DFT results

According to r2SCAN+SOC, KCaBiBr6 in P-31c has a spin-splitting energy ΔE (VB) of 0.00 meV, a coefficient α of the SOC-induced valence-band spin splitting of 0.00 eV Å, a spin splitting of the conduction band of 0.00 meV and a conduction-band spin-splitting constant α of 0.00 eV Å.

At the HSE06+SOC level, holes in Bi4As2S3 in P-3m1 shows a Seebeck coefficient at 600 K and a carrier concentration of 1e+18 cm⁻³ of 68 μV K⁻¹, a Seebeck coefficient at 600 K and a carrier concentration of 1e+19 cm⁻³ of 120 μV K⁻¹ and a Seebeck coefficient at 600 K and a carrier concentration of 1e+20 cm⁻³ of 173 μV K⁻¹.

According to DFT-r2SCAN, monoclinic Cs6Au2IBr3 in No. 5 has a conduction-band effective mass of 0.66 m0.

According to DFT-r2SCAN, hexagonal HfZrCu2Ga2 in No. 187 has a Zr quadrupolar coupling magnitude of 28.1 MHz, a highest pure quadrupole resonance frequency of zirconium of 8.43 MHz, a main component Vzz of the EFG tensor at Cu of 0.26 ×10²¹ V/m², an EFG asymmetry parameter η at the Cu site of 0.00, a Cu quadrupolar coupling magnitude of 1.40 MHz and a highest pure quadrupole resonance frequency of copper of 0.702 MHz.

At the PET-OMat-S (machine-learned potential) level, cubic SmAgO3 in No. 221 shows a lowest zone-centre optic mode frequency (negative when imaginary) of -172.9 cm^-1.

At the DFT-HSE06 level, trigonal Ba3YHf2O9 in No. 164 shows a calculated energy band gap of 0.00 eV.

According to DFT-HSE06, a scandium monovacancy (V_Sc) in tetragonal BaPr2Sc2O7 in No. 136 (remark: further charges may be stable; 4f levels left out) has a (3-/-) CTL above the VBM of 1.36 eV and a (3-/-) CTL below the CBM of 3.82 eV.

At the DFT-r2SCAN level, Cu5Si3 in Pbam shows a D_calc of 6.90 g/cc, a decomposition energy ΔEd (compound minus competing phases) of 154 meV atom⁻¹, an energy of cohesion of 4.09 eV atom⁻¹ and a density of states at the Fermi level of 0.26 per eV per atom.

At the DFT-HSE06 level, monoclinic NaOH·4H2O in No. 5 shows a calculated energy band gap of 6.47 eV.

According to r2SCAN+rVV10, amorphous Si58Ca42 oxynitride with 18% N (remark: a learned potential made the glass) has a minimum thermal conductivity κ_min at 300 K from the Cahill model of 1.1 W/(m K), a Cahill-Pohl minimum thermal conductivity at high temperature of 1.3 W/(m K), a P-wave velocity VP of 6.47 km s⁻¹ and a shear wave speed of 3.50 km s⁻¹.

At the r2SCAN+rVV10 level, monoclinic Sb2Se3 in No. 14 (remark: without LO-TO splitting) shows a maximum zone-center phonon frequency (no LO-TO splitting) of 234 cm^-1. Experimentally, Sb2Se3 (Pnma) has a highest zone-centre phonon of 213 cm⁻¹ (at 300 K, by Raman spectroscopy, on a single crystal).

At the DFT-r2SCAN level, the (100) facet of tetragonal Ga4AlP4As in No. 119 (3.9 Å film) shows a surface ionization energy of 5.62 eV.